With VASP (PBEsol), we obtain for BP, doped with 10^18.2 cm⁻³ Be, grown at 1100 °C with anion share 0.4 (remark: in holes, at the solubility limit) a log10 doping limit (cm⁻³) of 19.68.
With GGA-PBE, we obtain for the (010) face of potassium nickel selenide (KNi4Se2) in Cmmm a γ_surf of 0.27 J/m2.
With LDA, we obtain for a two-dimensional structure of tungsten molybdenum telluride (WMoTe4) in Pmn21 (1 layer) a vacuum work function of 3.97 eV.
With r²SCAN, we obtain for strontium rhodium iridium boride (Sr2Rh2Ir3B4) in F222 an energy above the lowest-energy combination of other phases of 28 meV/atom and a density of states at the Fermi level of 0.42 per eV per atom.
With SCAN, we obtain for HZO in P-4m2 (+1% uniaxial strain along [110]) a theoretical electronic band gap of 4.68 eV.
Calculations on YCu3Te3 in R-3 with DD-r²SCANH with spin-orbit coupling yield an offset of the lowest direct gap above the band gap computed with DD-r²SCANH of 0.43 eV.
With r²SCAN+rVV10, we obtain for defect stannite zinc indium selenide an atomic volume of 26.9 Å³/atom. As measured, ZnIn2Se4 (I-4) has a volume of 26.60 Å³/atom (diffraction).
With r²SCAN, we obtain for TiTaCo6 in Amm2 a ΔEf of -0.09 eV atom⁻¹.
With PET-OMAD-S (machine-learned potential), we obtain for lanthanum gold germanide (LaAuGe) in P63mc an atomic volume of 23.1 Å³/atom. Measurements on it find a volume of 23.45 Å³/atom (diffraction).
Calculations on barium neptunium sulfide (Ba2NpS6) in I-4m2 with GGA-PBEsol yield a f → unoccupied band transition energy within Hubbard-I of 5.9 eV.
With GGA-PBEsol, we obtain for In2AlN3 in P-3m1 (+4.5% shear strain between [0001] and [11-20]) a mean nearest-neighbour distance of 2.164 Å, a smallest first-neighbour distance of nitrogen of 2.091 Å and a first-shell N bond distance (max.) of 2.360 Å.
Calculations on Al2Mo intermetallic in I4/mcm (on the lattice of Al2Cu) with GGA-PBEsol yield a density of states N(E) averaged over approximately EF ± 0.4 eV of 0.638 states/eV per atom.
With r²SCAN, we obtain for rock-salt titanium mononitride in Fm-3m a root-mean-square band velocity at EF of 7.40 10⁵ m/s and a middle plasma frequency divided by the lowest of 1.0.
Calculations on LaPtSi3 in I4mm with r²SCAN+rVV10 yield a ΔEf of -0.89 eV atom⁻¹.
With r²SCAN+U, we obtain for NaBiNi2O6 in P312 a largest local moment of 1.65 μB, a magnetization of 0.00 T and a min(E_non-FM) − EFM of -1 meV per magnetic atom.
With r²SCAN+rVV10, we obtain for Ba3SbF4 in P4/mmm an atomic volume of 24.3 Å³/atom.
Calculations on EuPdGa2 intermetallic in Cmcm with r²SCAN yield a volumetric mass density of 8.15 g/cm3, an energy above the lowest-energy combination of other phases of 34 meV/atom, a crystal binding energy relative to isolated atoms of 3.70 eV atom⁻¹ and a density of states at the Fermi level of 0.75 per eV per atom.
Calculations on Co2ZrIn intermetallic in Fm-3m (double counting: fixed, kelvin: 600) with PBEsol+DMFT at 600 K with a fixed double counting, paramagnetic yield a paramagnetic DMFT band gap of 0.0 eV, a DMFT quasiparticle mass enhancement m*/mb of 2.1, a DMFT Sommerfeld coefficient Cel/T per formula unit of 34.5 mJ/(mol K²), a largest screened local moment along one axis from paramagnetic DMFT of 0.5 μB and a largest single-axis instantaneous local moment from dynamical mean-field theory of 1.49 μB.
Calculations on LiBe2BO4 in Pmn21 with r²SCAN yield a bulk modulus B0 of 199 GPa.
With GGA-PBE, we obtain for L12 trinickel silicide a magnetic moment of 0.00 μB per atom.
With r²SCAN+U, we obtain for nickel tantalate in P21/c (remark: the magnetic order is undecided) a largest local moment of 1.70 μB, a magnetization of 0.23 T and a min(E_non-FM) − EFM of 0.0 meV per magnetic atom. Experiment gives NiTa2O6 (tri-rutile, P42/mnm) an ordered moment of 1.93 μB (for Ni, 2 K, neutron powder diffraction).
Calculations on beryllium manganese oxide (BeMnO3) in Fddd with r²SCAN+U yield an atomic volume of 8.5 Å³/atom.
Calculations on lead copper fluoride (Pb5CuF12) in C2/m with r²SCAN yield an atomic volume of 16.6 Å³/atom.
With r²SCAN, we obtain for thallium tetrathiophosphate in P-1 an atomic volume of 27.1 Å³/atom. Experiment gives Tl3PS4 (Pnma) a volume of 26.53 Å³/atom (diffraction).